DFT results

BaMg₂P₂ in P3̄m1 by HSE06@PBE -> calculated smallest direct gap 2.528 eV
CsNa₂Au₃Bi₂ in R3̄m by r2SCAN+rVV10 -> density 8.46 g/cm³, energy above competing phases 21 meV/atom, cohesive energy 2.80 eV/atom
GaAl₂As₂P in Cm by GFN1-xTB (tight binding) -> shear modulus (Hill average) 32.53 GPa, Young's modulus (Hill average) 83.69 GPa, highest zone-centre vibration of the computed cell 394.3 cm⁻¹, energy of mixing from GaAl2P3 and GaAl2As3 in the Imm2 structure -22.82 meV/atom
SrHgSbH in P3m1 by r²SCAN -> density 7.10 g/cm³, energy above competing phases 44 meV/atom, cohesive energy 2.35 eV/atom
GeSiN2O in Cm by GLLB-SC -> calculated smallest direct gap 5.589 eV
L12 ScGa₃, under biaxial strain of -0.75% in the (111) plane by r²SCAN -> lowest optical phonon at the zone centre (negative if imaginary) 126.8 cm⁻¹
YTaSe₄ in P2/c by PET-OMAD-S (machine-learned potential) (remark: without LO-TO splitting) -> highest zone-center phonon 266 cm-1
α-Ti in P6₃/mmc, ε_biax = -2.4% in the (0001) plane, all other strains zero by GGA-PBEsol (remark: without LO-TO splitting) -> highest zone-center phonon 216 cm-1
Ni₂SeS in P6̄m2 by r²SCAN -> density 6.28 g/cm³, energy above competing phases 14 meV/atom, cohesive energy 4.10 eV/atom
RaTeI in Pnma by r2SCAN+rVV10 -> calculated band gap 1.0 eV
ZrOsGa in P6̄2m by GGA-PBE -> volume 17 Å³/atom
TaSeS in P6₃mc by r2SCAN+D4 -> resistivity times mean free path, along the worst axis 123.5 10⁻¹⁶ Ω m², mean plasma frequency within the layers 2.45 eV
AgSbSe₂ in C2/c by r²SCAN -> density 6.02 g/cm³, energy above competing phases -9 meV/atom, cohesive energy 2.86 eV/atom [measured: AgSbSe2 (halite, Fm-3m): density = 6.6 g/cm³]
NaAuBr2 in R-3m, at 2 GPa by WC -> electron effective mass 0.23 m_e
SbVSe₄ in P2/m, two-dimensional (2D) nanosheet, number of layers: 2 by PBE+D3(BJ) -> cleavage energy 0.5 J/m2
white tin (Sn), under biaxial strain of -2.4% in the (001) plane by revPBE -> density of states within about 0.2 eV of the Fermi level 0.431 states/eV per atom, mean Fermi velocity 13.19 10⁵ m/s
Ni₂MnTeO₆ in R3 by r2SCAN+U -> magnetic moment 0.1 μB/atom
ZrTi3O8 in Pm, Nb substituting for Ti (site 3 of 3), 1 in 6 by LAK (remark: doubtful: it includes the strain energy of another functional's geometry) -> substitution energy 2.3 eV
KCuSe in P6₃/mmc by HSE -> volume 25 Å³/atom [measured: volume = 24.06 Å³/atom (diffraction)]
Cs₂Na₃TaO₅ in C2/c by r²SCAN -> density 5.30 g/cm³, energy above competing phases 12 meV/atom, cohesive energy 4.58 eV/atom
LiIr₂O₆ in R3 by r²SCAN -> density 8.79 g/cm³, cohesive energy 4.62 eV/atom, states at Fermi level 0.501 per eV per atom
Cs₂NaAlF₆ in P6̄m2 by r²SCAN -> formation energy -3.4 eV/atom
3C-SiC in F-43m, +3% biaxial strain in the (110) plane, other dimensions held by HSE06@PBE -> calculated band gap 2.1 eV [measured: unstrained SiC (cubic, F-43m): band gap = 2.42 eV]
CaRh₂Sb in Fm3̄m by r²SCAN -> density 8.67 g/cm³, cohesive energy 4.41 eV/atom, states at Fermi level 0.42 per eV per atom